{"compound": "rhombohedral Ba3LaRhO6", "space_group": "R-3c", "method": "r2SCAN, for its lowest face", "specific surface energy [J/m²]": 0.76, "surface ionization energy [eV]": 2.48}
{"compound": "tetragonal Ca2CoGa4Ge2", "space_group": "I4/mmm", "method": "r²SCAN", "net magnetization [μB/atom]": 0.00}
{"compound": "trigonal CaGaSiH", "space_group": "P3m1", "system": "-3% biaxial strain in the (0001) plane", "method": "PBEsol", "Debye temperature from elastic constants [K]": 481.0}
{"compound": "monoclinic Na3GdH6", "space_group": "P21/c", "method": "r2SCAN+rVV10", "ΔH_f [eV atom⁻¹]": -0.27}
{"compound": "NiAs-type MnSe", "method": "PBE", "ρ [g cm⁻³]": 5.80, "cohesive energy of the solid [eV atom⁻¹]": 3.69, "measured": "MnSe (cubic, Fm-3m): density 5.45 g/cm³ (298 K); MnSe (α, Fm-3m): cohesive energy 697.9 kJ/mol (0 K, mass spectrometry)"}
{"compound": "cotunnite-type PbBr2", "method": "r2SCAN+rVV10", "ρ [g cm⁻³]": 6.73, "energy relative to the most stable decomposition products [meV per atom]": -393, "cohesive energy of the solid [eV atom⁻¹]": 3.08, "measured": "density 6.667 g/cm³, cohesive energy 2.4 eV per atom"}
{"compound": "cadmium thiogallate (CdGa2S4)", "system": "at 6 GPa", "method": "PET-OMAD-S (machine-learned potential)", "remark": "without LO-TO splitting", "top zone-centre optical mode [cm⁻¹]": 400, "measured": "CdGa2S4 (I-4) at ambient pressure: highest zone-centre phonon 367 cm⁻¹ (infrared reflectivity)"}
{"compound": "4H-SiC crystal grown in hydrogen (10^−1 bar, 2200 °C, anion share 1) with Al incorporated at 10^20.7 cm⁻³ and then heat-treated at 1200 °C", "method": "VASP (PBEsol with hybrid band edges)", "remark": "hydrogen from H2 or its compound with the anion, whichever gives it the lower chemical potential; in holes, at the solubility limit", "doping limit in cm⁻³ (log10)": 18.02}
{"compound": "LiOH", "space_group": "P4/nmm", "system": "(001) surface", "method": "r2SCAN+rVV10", "VBM depth below vacuum [eV]": 5.21}
{"compound": "4-nm-thick Ga18In18N36 containing Li–O pairs", "method": "HSE06 with charge correction, with the valence edge from PBE+U shifted to HSE06", "defect energy level relative to the valence band maximum [eV]": 0.7149}
{"compound": "monoclinic V2O5", "space_group": "C2/m", "method": "r2SCAN+rVV10", "ΔH_f [eV atom⁻¹]": -2.46, "measured": "V2O5 (Pmmn): formation enthalpy -373 kcal/mol, or -2.31 eV/atom (298 K)"}
{"compound": "InAs–GaAs alloy (47% GaAs) doped with Zn to 10^16.1 cm⁻³, grown at 750 °C, anion share 0.75 and a hydrogen partial pressure of 10^−1 bar, with a post-growth anneal at 400 °C", "method": "VASP (PBEsol)", "remark": "in holes, at the solubility limit", "doping limit in cm⁻³ (log10)": 20.64}
{"compound": "cubic MgZnGa6", "space_group": "Fm-3m", "method": "r²SCAN", "net magnetization [μB/atom]": 0.00}
{"compound": "face-centered cubic Pd", "method": "PBEsol", "polycrystalline shear modulus in the Voigt-Reuss-Hill approximation [GPa]": 52.08, "Young's modulus (Voigt–Reuss–Hill average) [GPa]": 144.2, "elastic tensor component C11 [GPa]": 246.3, "elastic tensor component C12 [GPa]": 188.4, "elastic tensor component C44 [GPa]": 77.19, "Hill-averaged Poisson ratio": 0.384, "measured": "shear modulus 43 GPa (polycrystal, 298 K, coarse-grained, ultrasonic), Young's modulus 117 GPa (99.5% purity), C11 224 GPa (fcc), C12 176.04 GPa (fcc, single crystal, 300 K, adiabatic), C44 71.2 GPa (fcc, 0 K), Poisson's ratio 0.3893 (298 K, quasi-isotropic)"}
{"compound": "orthorhombic Tb5Ni2Te2", "space_group": "Cmcm", "method": "r²SCAN", "ΔH_f [eV atom⁻¹]": -0.77}
{"compound": "tetragonal Pb2ZrTiO6", "space_group": "P4mm", "method": "PBE", "cell volume per atom [Å^3/atom]": 14.3}